Calculated properties

CoNbCl6 [R3] was studied in r2SCAN+U+rVV10, where its calculated smallest valence-to-conduction band separation at the same k-point equals 0.45 eV.

Within HSE06@PBE, K2NaInF6 [Fm-3m] is found to have a calculated minimum direct energy gap of 7.678 eV.

Ti3Pt11H2 [C222] was studied in r2SCAN, where its density equals 17.31 g/cm3, its energy above the convex hull of competing phases equals 37 meV per atom, its cohesive energy Ec equals 5.75 eV atom⁻¹ and its density of states at the Fermi level equals 0.35 per eV per atom.

MnCl [P63/mmc] was studied in r2SCAN+U, where its largest local moment equals 4.48 μB, its magnetic polarization J equals 0.00 T and its energy gain of the FM state over the most stable alternative spin configuration equals -76 meV per magnetic atom.

Within PBEsol, MoRuNiAl [P4mm] is found to have an elastic tensor component C13 of 191.7 GPa, an elastic tensor component C33 of 291.0 GPa, an elastic tensor component C44 of 149.2 GPa, a direction-averaged Drude plasma frequency of 4.848 eV, a basal-plane Drude plasma energy ħω_p of 5.363 eV and an ωp ∥ c of 3.602 eV.

MgLu [R-3m] was studied in PBEsol, where its electronic DOS in a window of about ±0.4 eV centered on the Fermi energy equals 0.966 states/eV per atom, its Hill shear modulus equals 25.91 GPa, its isotropic Young's modulus in the Voigt–Reuss–Hill (VRH) scheme equals 65.81 GPa, its elastic tensor component C11 equals 99.43 GPa, its elastic tensor component C12 equals 28.16 GPa and its elastic tensor component C13 equals 14.88 GPa.

Within HSE06, beta-TeO2 [Pbca] is found to have a calculated smallest valence-to-conduction band separation at the same k-point of 3.42 eV. As measured, it has an optical gap of 3.7 eV (optical absorption).

CrCoB [Pnma] was studied in r2SCAN, where its density equals 7.32 g/cm3, its energy above the convex hull of competing phases equals 59 meV per atom, its cohesive energy Ec equals 5.02 eV atom⁻¹ and its density of states at the Fermi level equals 0.48 per eV per atom.

Within r2SCAN, CaCu2Ga [Pmma] is found to have a magnetic moment of 0.00 μB per atom.

Sc2InAlN4 [Pmmm] (external pressure of 10 GPa) was studied in PBEsol (remark: doubtful), where its static dielectric constant equals 54.7.

Within r2SCAN+rVV10, averaged at 300 K, AgMgInTe3 [Cm] is found to have an average hole effective mass of 0.54 m₀.

Within PET-OMat-S (machine-learned potential), half-Heusler LuPdSb is found to have a bulk modulus K of 92 GPa.

CdHgTe2 [P3m1] was studied in PBEsol, where its cell parameter a equals 4.596 Å, its c equals 7.533 Å, its density equals 6.846 g/cm3 and its mean nearest-neighbour distance equals 2.816 Å.

InPaO4 [R-3m] was studied in HSE06, where its calculated Eg equals 4.43 eV.

Within LDA, Heusler ZrPd2Al is found to have an electronic DOS in a window of about ±0.2 eV centered on the Fermi energy of 0.660 states/eV per atom and a mean Fermi speed of 4.308 10⁵ m/s.

Li2NiGa [F-43m] was studied in PBEsol, where its ρ(300 K) for 8 nm × 8 nm wire equals 18.6 micro-ohm cm.

Within HSEsol, zinc-blende BeSe [F-43m] is found to have a calculated Eg of 3.37 eV. In the lab, BeSe (F-43m) shows a band gap of 4.3 eV (adamantine, 300 K).

Within SevenNet-l3i5 (machine-learned potential), MgGeN2 [R-3m] is found to have an elastic tensor component C44 of 79.31 GPa, a Poisson's ratio (Hill) of 0.289, a polycrystalline longitudinal elastic wave velocity vl of 7.462 km/s, a transverse elastic wave velocity in the polycrystal of 4.065 km/s and a Debye temperature derived from elastic moduli of 630.9 K.

Re4CoOs2Ir [Amm2] was studied in r2SCAN, where its density equals 20.63 g/cm3, its energy above the convex hull of competing phases equals 21 meV per atom, its cohesive energy Ec equals 7.42 eV atom⁻¹ and its density of states at the Fermi level equals 0.34 per eV per atom.

Ba2SiP4 [I-42d] was studied in r2SCAN+rVV10, where its magnetic moment equals 0.00 μB per atom.

Within PBEsol, ZrTaN2 [P-6m2] is found to have a Debye temperature derived from elastic moduli of 584.1 K.

Th2Mo3Si4 [P21/c] was studied in r2SCAN, where its density equals 8.85 g/cm3, its cohesive energy Ec equals 5.79 eV atom⁻¹ and its density of states at the Fermi level equals 0.592 per eV per atom.

Within r2SCAN+rVV10, RbSrAs [Pnma] is found to have a density of 3.91 g/cm3 and a cohesive energy Ec of 2.94 eV atom⁻¹.

An I substitutional on S (I_S) (next to 3 Ta) in TaWS4 [P-6m2] (1-in-16 replacement) was studied in optB86b-vdW (remark: doubtful: it includes the strain energy of another functional's geometry), where its energy of substitution equals 0.60 eV.

Within GW (G0W0@PBE), antifluorite Na2S [Fm-3m] is found to have a calculated Eg of 4.24 eV.

Na2CdHfF8 [I-4] was studied in r2SCAN, where its density equals 5.29 g/cm3, its energy above the convex hull of competing phases equals 27 meV per atom and its cohesive energy Ec equals 4.73 eV atom⁻¹.

Within PW91, ordered In0.5Al0.5N [R-3m] is found to have an effective mass of electrons of 0.17 m₀.

The (101) surface of Rh2CdGe [P4/mmm] was studied in r2SCAN, where its surface formation energy equals 1.37 J/m².

Within PBEsol with the coupling to phonons, PbSnTa2S4 [P-3m1] is found to have an electronic specific heat coefficient γ of 6.42 mJ/(mol K²).

Within r2SCAN+rVV10, Tl2PtF6 [P-3m1] is found to have a formation enthalpy of -1.87 eV atom⁻¹.

Within r2SCAN, Mn2Ag15O3 [P-3m1] is found to have a volume of 15.7 Å³/atom.

Within r2SCAN+rVV10, Cu3InSnSe5 [Cm] is found to have a formation enthalpy of -0.39 eV atom⁻¹.